First-principles data

## Br1 Ge1 I1 (No. 31)
rVV10 results
lowest optical phonon frequency at Γ (imaginary shown as negative): 35.65 cm-1

## Ca2 Cd1 O6 Se1 (No. 148)
PET-OMat-S (machine-learned potential) results
lowest optical phonon frequency at Γ (imaginary shown as negative): 120.3 cm-1

## Ag1 Cs3 Te1 (No. 176), -1% uniaxial strain along [0001]
SevenNet-0 (machine-learned potential) results
lowest optical phonon frequency at Γ (imaginary shown as negative): 11.14 cm-1

## ordered Zn₀.₅Mg₀.₅ (No. 166)
hybrid DFT (HSE06) results
lowest optical phonon frequency at Γ (imaginary shown as negative): 65.61 cm-1

## In2 O3 (No. 12), -3% uniaxial strain along [100]
hybrid DFT (HSE06) results
lowest optical phonon frequency at Γ (imaginary shown as negative): 55.83 cm-1

## Cu1 Ir1 Sc2 (No. 225), +1.6% biaxial strain in the (110) plane
DFT (r2SCAN) results
lowest optical phonon frequency at Γ (imaginary shown as negative): 92.10 cm-1

## As1 Cl1 Se1 (No. 12)
rVV10 results
lowest optical phonon frequency at Γ (imaginary shown as negative): 62.05 cm-1

## 27R-SiC, +1.6% biaxial strain in the (0001) plane
DFT (PBEsol) results
lowest optical phonon frequency at Γ (imaginary shown as negative): 98.51 cm-1
mean high-frequency relative permittivity: 7.267
mean long-wavelength refractive index: 2.696
ne − no: 0.027
lab value: unstrained SiC (6-layer polytype, P63mc): size of the birefringence = 0.043 (at 589 nm, Thibault's sodium-light value); unstrained SiC (phase not stated): refractive index = 2.66 (at 632.8 nm); unstrained SiC (α): electronic permittivity = 6.7 (from n squared)

## MnPtAu2 (P4/mmm)
DFT (LDA) results
remark: not the ground state
lowest optical phonon frequency at Γ (imaginary shown as negative): 97.59 cm-1

## Al3 Cu1 Ru2 (No. 65), at 7.5 GPa
hybrid DFT (HSE06) results
lowest optical phonon frequency at Γ (imaginary shown as negative): 158.1 cm-1

## Ir2 P2 Sr1 (No. 154)
DFT (PBEsol) results
lowest optical phonon frequency at Γ (imaginary shown as negative): 95.71 cm-1

## Cs1 Li1 Na1 S4 Ta1 (No. 82), at 1 GPa
DFT (r2SCAN) results
lowest optical phonon frequency at Γ (imaginary shown as negative): 53.59 cm-1
mean high-frequency relative permittivity: 3.897
mean long-wavelength refractive index: 1.974
ne − no: 0.040

## Al2 Cd2 Se3 Te2 (No. 164)
HSE06+D3 results
lowest optical phonon frequency at Γ (imaginary shown as negative): 26.29 cm-1

## wurtzite GaAs (P63mc)
PET-OMAD-S+D3(BJ) (machine-learned potential) results
lowest optical phonon frequency at Γ (imaginary shown as negative): 49.05 cm-1

## Ba3 In2 O6 (No. 139), +4.5% shear strain between [110] and [001]
HSE12 results
lowest optical phonon frequency at Γ (imaginary shown as negative): 59.00 cm-1

## delafossite LaCuO2 (R-3m), +3% uniaxial strain along [11-20], other dimensions held
WC results
lowest optical phonon frequency at Γ (imaginary shown as negative): 109.6 cm-1

## Al2 Pt1 Ru1 (No. 123)
hybrid DFT (HSE06) results
lowest optical phonon frequency at Γ (imaginary shown as negative): 143.3 cm-1

## Fe1 V5 (No. 123)
DFT (r2SCAN) results
lowest optical phonon frequency at Γ (imaginary shown as negative): 113.1 cm-1

## Ga1 La2 Te1 (No. 123)
PET-OMat-S (machine-learned potential) results
lowest optical phonon frequency at Γ (imaginary shown as negative): 50.24 cm-1

## Ti2ZrMoC4 (Pmmm)
DFT (PBEsol) results
lowest optical phonon frequency at Γ (imaginary shown as negative): 159.9 cm-1

## Ag2CdGeSe3Te (Cm), +1.6% biaxial strain in the (010) plane
DFT (r2SCAN) results
lowest optical phonon frequency at Γ (imaginary shown as negative): 28.96 cm-1

## Co1 O2 S1 Si1 (No. 26), at 4 GPa
rVV10 results
lowest optical phonon frequency at Γ (imaginary shown as negative): 120.0 cm-1

## ordered Ni₂Sn₀.₅Si₀.₅O₄ (No. 216), at 8 GPa
SevenNet-l3i5 (machine-learned potential) results
lowest optical phonon frequency at Γ (imaginary shown as negative): 126.8 cm-1

## hcp Ni
hybrid DFT (HSE06) results
remark: doubtful: the run may have ended in a false, metastable or unconverged electronic or spin state
lowest optical phonon frequency at Γ (imaginary shown as negative): 133.0 cm-1